Calculated properties

r²SCAN with spin–orbit coupling predicts that RbScO₂ in P6₃/mmc has a SOC-induced valence-band spin splitting of 0.00 meV, a VB spin-splitting coefficient α of 0.00 eV Å, a conduction-electron spin splitting of 0.00 meV and a linear spin-splitting coefficient of the conduction band of 0.00 eV Å.
r2SCAN meta-GGA gives the (210) surface of ZrRhSb in F-43m (remark: may be polar) a surface energy of 1.9 J m-2.
r2SCAN meta-GGA gives thortveitite (Sc2Si2O7) in C2/m (at 5 GPa) a mean atomic volume of 11 Å³ per atom. Experiment gives Sc2Si2O7 (C2/m) at ambient pressure a volume of 11.47 Å³/atom (diffraction).
r2SCAN meta-GGA gives BaYF5 in C2/c an effective mass m_n* for electrons 17° away from [101̄] of 1.6 m_e, an effective mass of electrons in the [101] direction of 3.5 m_e and an electron effective mass along [010] of 10 m_e.
r2SCAN meta-GGA gives HoPtGa in Pnma an electric field gradient V_zz at Ga of 8.53 ×10²¹ V/m², a gallium electric field gradient (EFG) asymmetry parameter of 0.13, a size of the Ga NMR quadrupolar coupling C_Q of 35.3 MHz and a highest nuclear quadrupole resonance frequency of gallium of 17.7 MHz.
HSE06 hybrid DFT gives Ru replacing In (Ru_In) in a-InO (atomic ratio In:O = 40:60) (remark: this method failed its lab check; a learned potential made the glass) a SD of the (+3/+2) level above E_V over sites of 0.16 eV and a SD of the (+2/+1) level above E_V over sites of 0.25 eV.
r2SCAN meta-GGA gives LaAg₄Ga in F4̄3m an avg. Bader charge (La) of 1.54 e, an avg. Bader charge (Ag) of -0.30 e and an avg. Bader charge (Ga) of -0.35 e.
r2SCAN meta-GGA gives RuB in P-6m2 a C13 of 166.9 GPa, a C33 of 761.6 GPa, a C44 of 170.0 GPa, an isotropic Poisson ratio (VRH) of 0.252, a longitudinal wave speed c_L in a polycrystal of 7.949 km s⁻¹ and a polycrystalline shear wave velocity of 4.579 km s⁻¹.
r²SCAN+rVV10 predicts that a-HfTaSiOx (Hf:Ta:Si = 55:27:18) (remark: a learned potential made the glass) has a material density of 7.53 g/cc.
r2SCAN meta-GGA predicts that Nb₂FeCo₃Sb₃ in Imm2 has a maximum on-site magnetic moment of 3.17 μB, a μ_0M of 0.00 T and an energy of the lowest non-ferromagnetic order relative to the ferromagnetic state of -4 meV per magnetic atom.
r²SCAN+rVV10 predicts that MgTaN₂ in I4₁/amd has a mean atomic volume of 10 Å³ per atom.
HSE06 hybrid DFT gives orthorhombic Cu₃Ge a calculated energy gap of 0.0 eV.
r²SCAN+rVV10 gives double-layer TiCl₂ (remark: this method failed a lab check: normal stiffness) an interfacial normal stiffness of 45.7 GPa/nm.
HSE06 hybrid DFT gives Hg₂GeSiP₄ in I4̄ a calculated E_g (direct) of 1.42 eV, a calculated band gap in the presence of spin-orbit coupling of 1.41 eV and a calculated lowest direct bandgap including spin-orbit interaction of 1.41 eV.
r2SCAN meta-GGA gives Y₅Cu₂Ag in I4/mcm a Cu–Cu nearest-neighbor distance of 2.80 angstrom, a distance between the nearest yttrium and copper atoms of 2.90 angstrom and a distance between the nearest yttrium and silver atoms of 3.20 angstrom.
r2SCAN meta-GGA gives Ru₂HfSb in P4/mmm an electric field gradient V_zz at Ru of -2.97 ×10²¹ V/m², a ruthenium electric field gradient (EFG) asymmetry parameter of 0.66, a size of the Ru NMR quadrupolar coupling C_Q of 33.0 MHz, a highest nuclear quadrupole resonance frequency of ruthenium of 9.23 MHz, an electric field gradient V_zz at Hf of -15.9 ×10²¹ V/m² and a hafnium electric field gradient (EFG) asymmetry parameter of 0.00.